Simulation summary

* bcc Ir: r2SCAN (remark: doubtful) magnetic moment per atom 0.76 μ_B/atom
* Co7Si (space group Im-3m): r2SCAN magnetic moment per atom 1.60 μ_B/atom
* Cs3Li2Tl3Br12 (space group P-4m2, #115): r²SCAN+rVV10 formation energy per atom -1.32 eV per atom
* sphalerite ZnTe, at 2 GPa: PBEsol C44 33.51 GPa, Poisson's ratio (Voigt–Reuss–Hill average) 0.319, polycrystalline longitudinal sound velocity 3.951 km/s, aggregate shear-wave velocity VS 2.037 km/s, ΘD (elastic) 226.4 K; vs experiment: ZnTe (F-43m) at ambient pressure: Poisson's ratio = 0.3 (isotropic average of measured elastic constants), longitudinal speed of sound = 3.8 km/s (298 K); ZnTe (cubic, F-43m) at ambient pressure: C44 = 31.2 GPa; ZnTe (zincblende, F-43m) at ambient pressure: Debye temperature = 223 K (from elastic constants, low-temperature limit)
* Pd2HfTe2 (space group I-42d, #122): r²SCAN+rVV10 formation energy per atom -0.69 eV per atom
* TaWTi2 (space group Fm-3m): r2SCAN formation energy per atom 0.13 eV per atom
* Al3BN4 (space group P63mc): PET-OMat-S (machine-learned potential) κl,avg (300 K) 74.34 W/mK, 300 K lattice thermal conductivity (LTC) transverse to the c axis 70.83 W/mK, phonon thermal conductivity along the c-axis at room temperature 81.36 W/mK, directionally averaged lattice thermal conductivity at room temperature without isotope scattering 74.80 W/mK
* Ca2Mn5Al3 (space group I4/mmm), double counting: fixed, kelvin: 600: PBEsol+DMFT at 600 K with a fixed double counting, paramagnetic energy gap from paramagnetic DMFT 0.0 eV, largest dynamically screened local magnetic moment along a single axis in the paramagnetic phase (DMFT) 3.4 Bohr magnetons, largest DMFT instantaneous local moment m_inst along the spin quantisation axis 3.55 Bohr magnetons
* NP-LaPtSn(101): r²SCAN+rVV10 γ_surf 1.08 J/m^2
* L12 ScPd3: r2SCAN crystal density 9.64 g/cc, energy above the lowest-energy combination of other phases -56 meV/atom, cohesive energy 4.95 eV per atom, total DOS at the Fermi energy 0.59 per eV per atom
* B2NP (space group P3m1, #156): PBEsol lowest optical phonon frequency at Γ (imaginary shown as negative) 266.1 cm-1, κl,avg (300 K) 53.53 W/mK, 300 K lattice thermal conductivity (LTC) transverse to the c axis 51.62 W/mK, phonon thermal conductivity along the c-axis at room temperature 57.35 W/mK, directionally averaged lattice thermal conductivity at room temperature without isotope scattering 55.75 W/mK
* KTe3 (space group Cmcm): optB86b-vdW formation energy per atom -0.40 eV per atom